Simulation summary

AlAs0.375P0.625/Al0.625Ga0.375As0.5P0.5 heterostructure, strained to GaP (001); HSE06 + spin-orbit coupling; conduction band offset ΔEc (positive if lower in AlAs0.375P0.625): 0.230 eV; valence band offset ΔEv (positive if lower in Al0.625Ga0.375As0.5P0.5): -0.292 eV; computed Eg(AlAs0.375P0.625): 1.904 eV; computed Eg(Al0.625Ga0.375As0.5P0.5): 1.843 eV
Mo1 W1(001) (P4/nmm), outermost layer 2 Mo, subsurface Mo1 W1; r2SCAN; vacuum work function: 3.77 eV
GeH on PtSe2; r²SCAN+rVV10 with HSE06 band edges (remark: this method failed a lab check: barrier for holes); valence band offset ΔEv (positive if lower in GeH): -0.743 eV
Cl6 Na2 Pd1 (R-3), two-dimensional crystal, N = 2 layers; HSE06+D3; cleavage energy Ecl: 0.19 J/m^2
Ba2 Rh1 Sn1 (R3m); r²SCAN+rVV10; net magnetic moment μ: 0.00 μB/atom
Al2 Co9 Ta1 (P4/mmm); r2SCAN; imaginary dielectric function ε2 (interband only) at 3 eV: 18; imaginary dielectric function ε2 (interband only) at 5 eV: 7.3
double perovskite Ca2InNbO6, 300 K; r2SCAN; a-axis lattice thermal conductivity: 4.5 W/mK; b-direction phonon thermal conductivity kph: 4.4 W/mK; κph ∥ c: 4.9 W/mK
Au3 Ta1 (Pmmn); r2SCAN; reflectance at 450 nm: 44 %; reflectance at 550 nm: 50 %; reflectance at 633 nm: 52 %; reflectance at 650 nm: 53 %
K2Na2Gd4Nb2O13 (C2/c); r2SCAN; electron effective mass along c: 12 m_e; electron effective mass me* along the b direction: 26 m_e
vacancy-ordered double perovskite Rb2SnCl6, uniaxial [001] strain of -2%; HSE06; computed band gap Eg: 3.85 eV; vs observed: unstrained Rb2SnCl6 (Fm-3m): optical gap = 4.42 eV (powder, diffuse reflectance)
Ga1 Hf1 Ir2 (Fm-3m), constrained to the HfMnIr2 lattice; HSE06; N(E) within ~0.2 eV of EF: 0.819 states/eV per atom; Fermi-surface average of vF: 3.444 10⁵ m/s; elastic modulus C11: -94.61 GPa; elastic modulus C12: 375.8 GPa; elastic modulus C44: 70.49 GPa
Cu2Co(AsO4)2 (P-1); r²SCAN+U; splitting between the top valence band and the next same-spin band: 0.26 eV
O1 Se1 Th1 (P4/nmm); HSE06 + spin-orbit coupling; relaxation-time-normalized electrical conductivity of the undoped crystal at 900 K: 0.00080 ×10¹⁸ per Ω m s
ZnGa2Se2S2 (C2); r²SCAN shifted to the HSE06 gap; refractive index at 589 nm for light polarized along b: 2.59; RI (589 nm, ⊥ bc plane): 2.60; index of refraction for c-polarized light (589 nm): 2.61
Ca1 Cd4 O5 (I4/m); HSE06; computed min. direct gap: 2.59 eV; computed Eg^SOC: 1.62 eV
2H-MoS2, hydrogen replacing sulfur (H_S); r²SCAN+rVV10 with HSE06 band edges; no-phonon line energy for hole trapping by the defect in charge state -1: 0.84 eV; Franck–Condon shift for hole capture at charge -1: 0.10 eV; mean phonon energy of the q → q + 1 hole-capture transition with q = -1: 35 meV; lower limit on the Huang–Rhys factor for hole capture by a center of charge -1: 2.8; classical hole capture barrier (q = -1): 1.40 eV; PL peak position for radiative hole capture by the -1 charge state: 0.74 eV
amorphous O0.4545Hf0.1818Si0.1818N0.1818, hydrogen interstitial (H_i), avg. over sites; HSE06 (remark: this method failed its lab check in oxides; a learned potential made the glass); (+/−) charge transition level above the VBM: 2.90 eV; (+/−) charge transition level below the CBM: 1.49 eV
Al1 Pt5 Sc1 (P4/mmm); r2SCAN; computed band gap Eg: 0.00 eV
As1 Pd1 Y1 (P6_3/mmc); r2SCAN; n(As 4p) per atom summed over filled states: 3.9; band center ε_4p − EF of occupied As states: -3.93 eV
RbNp2Cl11 (Ibam); r²SCAN+U; volume per atom: 37.4 Å³/atom
ZnHgTeSe (Cm); PBEsol; wavenumber of the lowest-lying optical phonon at the Brillouin zone centre (negative if imaginary): 20.05 cm⁻¹
P2O5 (Fdd2); HSE06; computed band gap Eg: 7.67 eV; vs observed: P2O5 (amorphous): optical gap = 8.6 eV (UV absorption edge)
Al8 Co1 Mn2 Rh5 (I4/mmm); PBEsol; formation energy per atom: -0.81 eV/atom
Ga1 Mg1 Ni1 Sc1 (F-43m); r2SCAN; n(Ga 4p) per atom summed over filled states: 3.0; band center ε_4p − EF of occupied Ga states: -2.62 eV
PbFI, sheet; G0W0+BSE; binding energy E_bind of the lowest momentum-direct exciton: 0.747 eV; E_opt (first bright exciton): 3.828 eV
Ba1 Mg5 Pt2(010) (Immm), film 4.1 angstroms in thickness; HSE06; vacuum work function: 3.07 eV
TaNbAsSb (Cm); PET-MAD-S 1.6 (machine-learned potential); wavenumber of the lowest-lying optical phonon at the Brillouin zone centre (negative if imaginary): 88.61 cm⁻¹
RhTe2/1L GaTe; r²SCAN+rVV10 with HSE06 band edges (remark: this method failed a lab check: a barrier's change between two contacts, against spectra); Ec − EF at the interface: 1.035 eV; EF − Ev at the interface: 1.088 eV
N2 Sc7 Sn3 (Cmmm); r2SCAN; formation energy per atom: -1.18 eV/atom
SrMnNiGe2 (C2); r²SCAN+rVV10; net magnetic moment μ: 0.77 μB/atom
Au1 Ga3 Sc4 (P4/mmm); r2SCAN; ħω_p: 3.18 eV; root-mean-square Fermi velocity: 3.77 ×10⁵ m/s; ρλ: 19.9 ×10⁻¹⁶ Ω m²; ωp,min: 2.04 eV; largest principal plasma frequency: 3.62 eV; resistivity–mean free path product along the best axis: 15.8 ×10⁻¹⁶ Ω m²
S4 Se2 Sn2 Zr1 (C2/m), two-dimensional crystal, thickness 1 layer; PET-MAD-S 1.6+D3(BJ) (machine-learned potential); cleavage energy Ecl: 0.31 J/m^2